DFT results

## TlSb₄F₁₃ in I-4, no. 82
DFT-r2SCAN results
V/N: 17 A^3/atom
experimental value: volume 16.99 Å³/atom (295 K, diffraction)

## manganese(III) orthophosphate in C2/c, no. 15
r2SCAN+U+rVV10 results
density: 3.33 g/cm^3
experimental value: MnPO4 (purpurite, Pnma): density 3.4 g/cm³

## BaCdTe₂ in I4/mcm, no. 140, temperature: 300, carriers: electrons, doping: 19
AMSET in r2SCAN with spin-orbit coupling results
AMSET-predicted Seebeck coefficient α at room temperature for 10¹⁹ cm⁻³ electron doping: -314 μV/K

## orthorhombic bismuth nickel oxide
DFT-r2SCAN results
density: 9.37 g/cm^3
E_hull (compound itself excluded from the hull): 39 meV/atom
cohesive energy of the solid: 4.23 eV per atom
D(E_F): 0.20 per eV per atom

## Pt₂SSeTe₂ in P3m1, no. 156
rev-vdW-DF2 results
average DOS within approximately ±0.2 eV of the Fermi level: 0.304 states/eV per atom

## TiVSi2 in P4/mmm
DFT-r2SCAN results
average DOS within approximately ±0.2 eV of the Fermi level: 0.731 states/eV per atom
avg. Fermi velocity v_F: 3.046 10⁵ m/s

## Pt₂BeB₂ in I4/mmm, no. 139
DFT-PBE results
density: 12.82 g/cm^3
E_hull (compound itself excluded from the hull): 194 meV/atom
cohesive energy of the solid: 5.64 eV per atom
D(E_F): 0.30 per eV per atom

## Tm₂AgGe₃ in P6/mmm, no. 191
DFT-r2SCAN results
density: 9.02 g/cm^3
E_hull (compound itself excluded from the hull): 151 meV/atom
D(E_F): 0.35 per eV per atom